Formula, Symmetry, Case, Functional, Average volume per atom [Å^3/atom], experiment
AgScY, I4mm, -, LAK, 26, -
antifluorite magnesium silicide, -, under 6 GPa, PBEsol, 19, Mg2Si (Fm-3m) at ambient pressure: volume 21.34 Å³/atom (diffraction)
lithium ruthenate, C2/m, -, HSE06, 9, -
Tm₅As₂S₄, P2/m, -, r2SCAN, 23, -
Cu₃Pd₄Ti₂, C2/m, -, r2SCAN, 14, -
NbAmCu₂Ba₂O₈, P4/mmm, -, r2SCAN, 13, -
PdBr, R3̄m, -, optB86b-vdW, 22, -
zinc telluride, F4̄3m, uniaxial strain ε = +2.4% along [110], r2SCAN, 29, unstrained ZnTe (F-43m): volume 28.08 Å³/atom (diffraction)
SnInSrH, P3m1, -, LDA, 23, -
RhLa₄Si₃, Pmm2, -, r2SCAN, 26, -
Al₈CuRh₂, C2/m, -, r2SCAN, 15, -
Al₅Cu₆Mg₂, Pm3̄, -, r2SCAN, 14, -
Ga₅PdY, P4/mmm, -, r2SCAN, 18, -
Zn₃IrRh₂Zr₃, P6̄2m, -, r2SCAN, 17, -
AlCrAu₂, I4/mmm, -, r2SCAN, 16, -
Al₄Ag₆SrGe₂O₁₂, Cm, -, r2SCAN, 13, -